The electron affinity of boron (B) is 0.28 eV.

The measured electron affinity of chromium (Cr) is 0.68 eV.